Computed values

formula, symmetry, case, experiment, method, remark, result
tetragonal Hf4Co4Ge7, "I4/mmm, No. 139", -, -, r2SCAN, -, mean atomic volume 14.8 Å3/atom
cubic TaCoSi, "F-43m, No. 216", -, -, DD-RSH-CAM, -, calculated bandgap 1.45 eV
Sr2CuRhO6, I4/m, -, -, r2SCAN, -, 1D u_rms(Sr) at 0 K 0.042 Å; 1D u_rms(Cu) at 0 K 0.039 Å; 1D u_rms(Rh) at 0 K 0.031 Å; 1D u_rms(O) at 0 K 0.062 Å
orthorhombic Y12Cu5Al, "Immm, No. 71", -, -, r2SCAN, -, "absorption cross section per particle volume (C_abs/V) for a small sphere immersed in water, 400 to 700 nm 24 μm²/μm³; absorption cross section per particle volume (C_abs/V) for a small sphere immersed in water, 700 to 1350 nm 5.4 μm²/μm³"
Pm-3m VIr3(100) on R-3m MgCN2(01-12), -, -, -, r2SCAN+rVV10, this method failed a lab check: work of separation, work of separation 1.24 J m-2
rhombohedral LiAlO2, "R-3m, No. 166", temperature: 300, "LiAlO2 (P41212): thermal conductivity 13.5 W/(m K) (300 K, experimental value quoted from Ortiz et al.)", "Boltzmann equation in PET-MAD, on a structure that the potential relaxed and DFT didn't", -, "average κL at 300 K (MLIP, BTE) 23.49 W m⁻¹ K⁻¹; largest principal value of the lattice thermal conductivity tensor at 300 K (machine learning interatomic potential, phonon BTE) 29.97 W m⁻¹ K⁻¹; κL along the lowest-κ direction at 300 K (MLIP, BTE) 10.53 W m⁻¹ K⁻¹; max/min LTC anisotropy at 300 K (MLIP-BTE) 2.85; average lattice thermal conductivity without isotope scattering at 300 K from the Boltzmann transport equation with a machine-learned interatomic potential 24.48 W m⁻¹ K⁻¹; average phonon linewidth as a percentage of frequency at 300 K from a BTE calculation with a machine learning potential (MLP) 1.45 %"
CsNiVBr6, C2, -, -, r2SCAN+U+rVV10, -, Vzz(Cs) -7.56 ×10²¹ V/m²; electric field gradient asymmetry η at the cesium nucleus 0.03; Cs quadrupolar coupling constant CQ (absolute value) 0.627 MHz; highest NQR transition frequency for Cs 0.134 MHz; Vzz(Ni) 0.82 ×10²¹ V/m²; electric field gradient asymmetry η at the nickel nucleus 0.29
(001)-oriented tetragonal Ta4HgBi2 surface, "I4/mmm, No. 139", -, -, r2SCAN, -, WF 4.40 eV
monoclinic C7H10O5, "P2_1, No. 4", -, -, HSE06, -, calculated bandgap 5.96 eV
monoclinic Hf2TiNiPd3As4, "Pm, No. 6", -, -, r2SCAN, -, N_5d(EF) of Hf in states/(eV·Hf atom) 0.096; N_3d(EF) of Ti in states/(eV·Ti atom) 0.25; N_3d(EF) of Ni in states/(eV·Ni atom) 0.13; N_4d(EF) of Pd in states/(eV·Pd atom) 0.050; N_4s(EF) of As in states/(eV·As atom) 0.003; N_4p(EF) of As in states/(eV·As atom) 0.057
(101)-oriented orthorhombic Tb6Ni2Hg surface, "Immm, No. 71", spin-unpolarized, -, r2SCAN, -, γ_surf 1.12 J m-2
cubic Sc6CSb2, "Fm-3m, No. 225", -, -, r2SCAN, -, magnetic polarization J 0.26 T; spin polarisation at the Fermi level -38 %